{"compound": "MnCo2Ga3", "space_group": "P4/mmm", "method": "r2SCAN+DMFT at 600 K with a fixed double counting, paramagnetic", "computed paramagnetic-phase band gap from dynamical mean-field theory [eV]": 0.0, "largest DMFT instantaneous on-site magnetic moment (z component) [Bohr magnetons]": 3.11, "long-lived local magnetic moment (DMFT) [Bohr magnetons]": 2.72}
{"compound": "Sc2Cu4Be3", "space_group": "Fmmm", "method": "r2SCAN", "plasma frequency [eV]": 4.65, "root mean square (RMS) electron velocity on the Fermi surface [×10⁵ m/s]": 4.53, "resistivity–mean free path product (ρλ) [×10⁻¹⁶ Ω m²]": 11.2, "ω_p,min [eV]": 4.43, "maximum plasma energy ħω_p [eV]": 4.83, "product of bulk resistivity and mean free path (ρ_0λ) along the optimal axis [×10⁻¹⁶ Ω m²]": 10.2}
{"compound": "MgBeZn2Se4", "space_group": "I-42m", "method": "M05-2X", "computed min. direct gap [eV]": 5.621}
{"compound": "C15H11NO2S6", "space_group": "P-1", "method": "r2SCAN+rVV10", "formation energy per atom [eV/atom]": 0.03}
{"compound": "YGa6Al5", "space_group": "Cmmm", "method": "r2SCAN", "average partial charge on yttrium by Bader partitioning [e]": 1.47, "average partial charge on gallium by Bader partitioning [e]": -0.58, "average partial charge on aluminum by Bader partitioning [e]": 0.40}
{"compound": "Fe5B2Si", "space_group": "I4/mcm", "method": "r2SCAN", "density of states N(E) averaged over approximately E_F ± 0.4 eV [states/eV per atom]": 0.559, "spin polarisation near the Fermi level [%]": -39.22, "largest local spin magnetic moment μ_spin [Bohr magnetons]": 2.492}
{"compound": "corundum-type Rh2O3", "system": "at 600 K", "method": "r2SCAN", "a-axis κ_ph within one 100 nm crystallite [W/m-K]": 16, "κ_L along b in a single 100 nm grain [W/m-K]": 16, "intragrain lattice thermal conductivity along c for a grain size of 100 nm [W/m-K]": 15}
{"compound": "Sn2Si2CGe3", "space_group": "Amm2", "system": "-1.5% uniaxial strain along [001]", "method": "HSE06", "volume [A^3/atom]": 21.3}
{"compound": "GdTeBr", "space_group": "Pmmn", "method": "r2SCAN+rVV10", "net magnetization [μB per atom]": 0.00}
{"compound": "NiIrO4", "space_group": "P2/c", "method": "r2SCAN+U", "elastic stiffness constant C44 [GPa]": 99.4, "elastic stiffness constant C55 [GPa]": 102, "elastic stiffness constant C66 [GPa]": 113, "elastic stiffness constant C15 [GPa]": 19.4, "elastic stiffness constant C25 [GPa]": 9.6, "elastic stiffness constant C35 [GPa]": 8.2}
{"compound": "K3P", "space_group": "P6/mmm", "method": "LDA", "density of states N(E) averaged over approximately E_F ± 0.2 eV [states/eV per atom]": 0.556, "avg. Fermi velocity v_F [10⁵ m/s]": 1.400}
{"compound": "Cs2MgMnBr6", "space_group": "R-3m", "method": "r2SCAN+U+rVV10", "net magnetization [μB per atom]": 0.00}
{"compound": "LaCoB3O7", "space_group": "Cmme", "method": "HSE06", "maximum absolute site-projected moment within Co spheres [Bohr magnetons]": 2.58}
{"compound": "ZrAlFe3Co", "space_group": "R3m", "method": "PET-OMat-S (machine-learned potential)", "remark": "not the ground state", "volume [A^3/atom]": 13.2}
{"compound": "Rh4AsP", "space_group": "P4/mmm", "method": "r2SCAN", "reflection dip wavelength λ_dip [nm]": 410, "reflectance at the dip [%]": 35}
{"compound": "BeZn2TeSe2", "space_group": "Cm", "method": "PET-OMAD-S+D3(BJ) (machine-learned potential)", "bulk modulus B [GPa]": 66}
{"compound": "FrGeH3", "space_group": "Pmn21", "method": "HSE06", "computed smallest valence-to-conduction band separation at the same k-point [eV]": 2.64, "computed electronic band gap E_g with SOC included [eV]": 2.61, "computed min. direct gap (incl. SOC) [eV]": 2.62}
{"compound": "LaFe2C2", "space_group": "Fddd", "method": "r2SCAN", "product of resistivity and electron mean free path along the least favourable axis [×10⁻¹⁶ Ω m²]": 38.4}
{"compound": "LaY2InO", "space_group": "P4/mmm", "method": "r2SCAN", "remark": "metallic, and in good metals electrons carry most of the heat", "Wiedemann–Franz estimate of the electron thermal conductivity in PBEsol at 300 K [W/m-K]": 28, "B/G": 1.85, "longitudinal sound velocity [km/s]": 4.62, "transverse sound velocity [km/s]": 2.59, "average sound velocity [km/s]": 2.88, "Debye characteristic temperature [K]": 300, "theoretical minimum κ_L [W/m-K]": 0.67}
{"compound": "LuNiGe2", "space_group": "Cmcm", "method": "r2SCAN", "ħω_ph at 50% of cumulative ρ(77 K) [meV]": 10}
{"compound": "Hf4Te3Se", "space_group": "C2", "method": "r2SCAN", "average distance from Se to its 6 nearest neighbors [Å]": 2.809, "average distance from Te to its 6 nearest neighbors [Å]": 2.866}
{"compound": "Tl2NbO3F", "space_group": "I4mm", "method": "r2SCAN+rVV10", "first-neighbor distance r(Nb–O) [Å]": 1.82, "first-neighbor distance r(Nb–F) [Å]": 2.22, "first-neighbor distance r(Tl–F) [Å]": 2.79}
{"compound": "KCeTe4", "space_group": "P4/nbm", "method": "r2SCAN+rVV10", "m_e* (DOS) [m₀]": 5.3, "conduction band effective density of states N_c at 300 K [per cm³]": 3.1e+20, "CB1–CB2 separation within the CBM spin channel [eV]": 0.00, "energy separation to the opposite-spin conduction band minimum [eV]": 0.12, "hole eff. mass [m₀]": 1.6, "density of states effective mass of holes [m₀]": 2.2}
{"compound": "Sc4MgZnGa2", "space_group": "R-3m", "method": "r2SCAN", "N(E_F) [per eV per atom]": 0.65}
{"compound": "B3 MgTe", "method": "HSE06", "computed min. direct gap [eV]": 3.254, "experimental value": "band gap = 3.5 eV (quoted in the Experimental column of Table 1)"}
{"compound": "CoRhSi", "space_group": "P4/nmm", "method": "r2SCAN", "remark": "With all its spins parallel, the crystal lies 4.2 meV per spin above this order in r2SCAN, which is far more than in the model. So its spins don't follow the model, and none of these values can be relied on", "θ_CW [K]": 909}
{"compound": "Fe2OsAl", "space_group": "Imma", "method": "r2SCAN", "net magnetization [μB per atom]": 1.47}
{"compound": "IrCo2Pd2", "space_group": "P4/n", "method": "r2SCAN", "volume [A^3/atom]": 13.4}
{"compound": "Ba2ZrTiO6", "space_group": "P4mm", "system": "point defect Sb_{Ti}, 1 in 4", "method": "MVS", "computed largest gap near E_F [eV]": 3.073, "computed highest occupied to lowest unoccupied eigenvalue gap [eV]": 0.000, "experimental value": "undoped Ba2ZrTiO6 (alloy, Pm-3m): band gap = 3.3 eV (diffuse reflectance)"}
{"compound": "Pt5NiAs", "space_group": "P4/mmm", "method": "HSE06", "computed band gap E_g [eV]": 0.00}
{"compound": "LaNiRhSnAs", "space_group": "P4/nmm", "method": "r2SCAN", "electric field gradient V_zz at La [×10²¹ V/m²]": 6.42, "La-site field-gradient asymmetry parameter": 0.00, "magnitude of C_Q(La) [MHz]": 32.0, "highest NQR transition frequency for La [MHz]": 6.85, "electric field gradient V_zz at Ni [×10²¹ V/m²]": 1.12, "Ni-site field-gradient asymmetry parameter": 0.00}
{"compound": "Ba2CaPt7Al2", "space_group": "R-3m", "method": "r2SCAN", "plasma frequency [eV]": 2.82, "root mean square (RMS) electron velocity on the Fermi surface [×10⁵ m/s]": 4.19, "resistivity–mean free path product (ρλ) [×10⁻¹⁶ Ω m²]": 28.0, "ω_p,min [eV]": 2.60, "maximum plasma energy ħω_p [eV]": 3.20, "product of bulk resistivity and mean free path (ρ_0λ) along the optimal axis [×10⁻¹⁶ Ω m²]": 21.8}